crystal & space group & case & functional & result & expt. \\
\hline
Rh2CoGa & P4/mmm & - & r2SCAN & energy above hull 48 meV/atom; cohesive energy 4.96 eV/atom; states at Fermi level 0.59 per eV per atom; unenhanced Sommerfeld coefficient 5.56 mJ/(mol K²); density 10.55 g/cm³ & - \\
Ag₂AlSnS₄ & No. 82 & - & r2SCAN & energy above hull 99 meV/atom; cohesive energy 3.59 eV/atom; states at Fermi level 0.16 per eV per atom; unenhanced Sommerfeld coefficient 2.96 mJ/(mol K²); density 4.27 g/cm³; formation energy with spin-orbit coupling -0.538 eV/atom & - \\
GaSe₂ & No. 1 & - & r2SCAN+rVV10 & isochoric heat capacity (50 K) 27.0 J/(mol K); isochoric heat capacity (100 K) 49.8 J/(mol K); isochoric heat capacity (200 K) 66.3 J/(mol K); isochoric heat capacity (298 K) 70.8 J/(mol K); isochoric heat capacity (600 K) 73.8 J/(mol K); isochoric heat capacity (1000 K) 74.4 J/(mol K) & - \\
BaSr₃Au & No. 221 & - & r2SCAN & energy above hull 8 meV/atom; cohesive energy 2.53 eV/atom; states at Fermi level 0.79 per eV per atom; unenhanced Sommerfeld coefficient 9.30 mJ/(mol K²); density 4.05 g/cm³; formation energy with spin-orbit coupling -0.360 eV/atom & - \\
ZrTiHf₂O₈ & No. 71 & - & PET-OMAD-S (machine-learned potential) & lowest optical phonon at the zone centre (negative if imaginary) 52.98 cm⁻¹; mean linear thermal expansion coefficient at 300 K 5.142 10⁻⁶/K; mean Grüneisen parameter at 300 K 1.195; heat capacity at constant pressure at 300 K 234.0 J/(mol K); entropy at 298.15 K 240.6 J/(mol K) & - \\
Mn2IrTe6 & P-31m & - & r2SCAN+rVV10 & energy above hull 34 meV/atom; cohesive energy 3.64 eV/atom; states at Fermi level 0.27 per eV per atom; unenhanced Sommerfeld coefficient 5.76 mJ/(mol K²); density 7.64 g/cm³; formation energy with spin-orbit coupling -0.351 eV/atom & - \\
ScPd2Ga & Fm-3m & (110) surface, 6.7 Å film & PBEsol+DMFT & electronic heat capacity coefficient γ 6.360 mJ/(mol K²) & - \\
CsBe₄As₃ & No. 123 & - & r2SCAN & lowest optical phonon at the zone centre (negative if imaginary) 63.61 cm⁻¹; mean linear thermal expansion coefficient at 300 K 15.90 10⁻⁶/K; thermal expansion coefficient across the c axis at 300 K 14.07 10⁻⁶/K; thermal expansion coefficient along the c axis at 300 K 19.57 10⁻⁶/K; mean Grüneisen parameter at 300 K 1.249; heat capacity at constant pressure at 300 K 173.52 J/(mol K) & - \\
Ti₂CO & No. 160 & - & PBEsol+DMFT & electronic heat capacity coefficient γ 2.576 mJ/(mol K²) & - \\
Sr₃TeS₂ & No. 164 & - & r2SCAN+rVV10 & isochoric heat capacity (50 K) 54.6 J/(mol K); isochoric heat capacity (100 K) 107.4 J/(mol K); isochoric heat capacity (200 K) 136.8 J/(mol K); isochoric heat capacity (298 K) 143.4 J/(mol K); isochoric heat capacity (600 K) 148.2 J/(mol K); isochoric heat capacity (1000 K) 148.8 J/(mol K) & - \\
Li₃CaCuTe₃ & No. 160 & - & a learned potential, harmonic, on a structure that the potential relaxed and DFT didn't & ratio of the lowest phonon gap's upper edge to its lower (1 if there is no gap) by a learned potential 1.24; zero-point energy by a learned potential 33.4 meV per atom; vibrational entropy at 298 K by a learned potential 277.6 J/(mol K) & - \\
tungsten (W) & - & - & r2SCAN & vibrational entropy (50 K) 2.0 J/(mol K); vibrational entropy (100 K) 9.6 J/(mol K); vibrational entropy (200 K) 23.2 J/(mol K); vibrational entropy (298 K) 32.3 J/(mol K); vibrational entropy (600 K) 49.3 J/(mol K); vibrational entropy (1000 K) 61.9 J/(mol K) & standard entropy = 32.6 J/(mol K) (298.15 K, evaluated compilation) \\
Y₂CoRh & No. 38 & - & r2SCAN & energy above hull 108 meV/atom; cohesive energy 5.03 eV/atom; states at Fermi level 0.35 per eV per atom; unenhanced Sommerfeld coefficient 3.32 mJ/(mol K²); density 6.64 g/cm³ & - \\
YPt₂Ga₂ & No. 129 & - & r2SCAN & energy above hull 5 meV/atom; cohesive energy 5.28 eV/atom; states at Fermi level 0.48 per eV per atom; unenhanced Sommerfeld coefficient 5.70 mJ/(mol K²); density 11.26 g/cm³; formation energy with spin-orbit coupling -1.033 eV/atom & - \\
MnCoPdAl & No. 216 & - & r2SCAN & energy above hull 20 meV/atom; cohesive energy 4.45 eV/atom; states at Fermi level 0.23 per eV per atom; unenhanced Sommerfeld coefficient 2.12 mJ/(mol K²); density 7.80 g/cm³ & - \\
CrB-type niobium monoboride (NbB) & No. 63 & +2% biaxial strain in the (010) plane & PBEsol+DMFT & electronic heat capacity coefficient γ 1.266 mJ/(mol K²) & unstrained NbB (Cmcm): Sommerfeld coefficient = 1.55 mJ/(mol K²) \\
Ce2Ni2Zn & Immm & - & r2SCAN & energy above hull 71 meV/atom; cohesive energy 4.06 eV/atom; states at Fermi level 1.27 per eV per atom; unenhanced Sommerfeld coefficient 14.90 mJ/(mol K²); density 8.24 g/cm³ & - \\
Ir2Co5 & R-3m & +2.25% biaxial strain in the (0001) plane & PBEsol+DMFT & electronic heat capacity coefficient γ 93.38 mJ/(mol K²) & - \\
NiVO₄ & No. 12 & -1.5% uniaxial strain along [010] & PBEsol+DMFT & electronic heat capacity coefficient γ 21.774 mJ/(mol K²) & - \\
CsYbInSe₃ & No. 63 & - & r2SCAN+rVV10 & energy above hull 55 meV/atom; cohesive energy 3.78 eV/atom; states at Fermi level 0.54 per eV per atom; unenhanced Sommerfeld coefficient 7.62 mJ/(mol K²); density 5.66 g/cm³; formation energy with spin-orbit coupling -1.477 eV/atom & - \\
Y₇CdIn₈Te₁₆ & No. 166 & element: Cd & a learned potential, harmonic, at constant volume, without any electrons' part, on a structure that the potential relaxed and DFT didn't & harmonic heat capacity at 298 K by a learned potential 784 J/(mol K) & - \\
Co₄NiAl₃ & No. 99 & +2.25% shear strain between [001] and [100] & PBEsol+DMFT & electronic heat capacity coefficient γ 158.16 mJ/(mol K²) & - \\
LaPdAgZn & No. 160 & - & r2SCAN & energy above hull 63 meV/atom; cohesive energy 3.60 eV/atom; states at Fermi level 0.53 per eV per atom; unenhanced Sommerfeld coefficient 4.96 mJ/(mol K²); density 8.04 g/cm³ & - \\
Sr₂IrSi₃ & No. 69 & - & r2SCAN & energy above hull 54 meV/atom; cohesive energy 4.77 eV/atom; states at Fermi level 0.38 per eV per atom; unenhanced Sommerfeld coefficient 5.40 mJ/(mol K²); density 5.38 g/cm³; formation energy with spin-orbit coupling -0.642 eV/atom & - \\
Mg₂PtAuSb₂ & No. 115 & - & r2SCAN & mean linear thermal expansion coefficient at 300 K 12.29 10⁻⁶/K; mean Grüneisen parameter at 300 K 1.839; heat capacity at constant pressure at 300 K 146.46 J/(mol K); entropy at 298.15 K 222.78 J/(mol K) & - \\
NiZrGeAs & No. 129 & - & PBEsol+DMFT & electronic heat capacity coefficient γ 8.568 mJ/(mol K²) & - \\
RuAl₂ & No. 62 & - & r2SCAN & lowest optical phonon at the zone centre (negative if imaginary) 87.64 cm⁻¹; mean linear thermal expansion coefficient at 300 K 8.983 10⁻⁶/K; mean Grüneisen parameter at 300 K 1.826; heat capacity at constant pressure at 300 K 66.90 J/(mol K); entropy at 298.15 K 71.19 J/(mol K) & RuAl2 (orthorhombic TiSi2 type, Fddd): heat capacity = 62.01 J/(mol K) (ceramic, 300 K, laser flash) \\
ScHf2In3 & P4/mmm & - & r2SCAN & energy above hull 1 meV/atom; cohesive energy 4.35 eV/atom; states at Fermi level 0.51 per eV per atom; unenhanced Sommerfeld coefficient 7.14 mJ/(mol K²); density 9.57 g/cm³; formation energy with spin-orbit coupling -0.359 eV/atom & - \\
YZrCo2 & P4/mmm & - & PBEsol+DMFT & electronic heat capacity coefficient γ 14.800 mJ/(mol K²) & - \\
MgLaNi₂Ge₂ & No. 164 & - & PBEsol+DMFT & electronic heat capacity coefficient γ 10.656 mJ/(mol K²) & - \\
LiAg₂IrCl₈ & No. 10 & - & r2SCAN+rVV10 & energy above hull 11 meV/atom; cohesive energy 3.07 eV/atom; states at Fermi level 0.56 per eV per atom; unenhanced Sommerfeld coefficient 15.7 mJ/(mol K²); density 4.39 g/cm³; formation energy with spin-orbit coupling -0.905 eV/atom & - \\
La2Mg16Rh & R3m & - & r2SCAN & energy above hull 63 meV/atom; cohesive energy 2.24 eV/atom; states at Fermi level 0.55 per eV per atom; unenhanced Sommerfeld coefficient 24.5 mJ/(mol K²); density 2.82 g/cm³ & - \\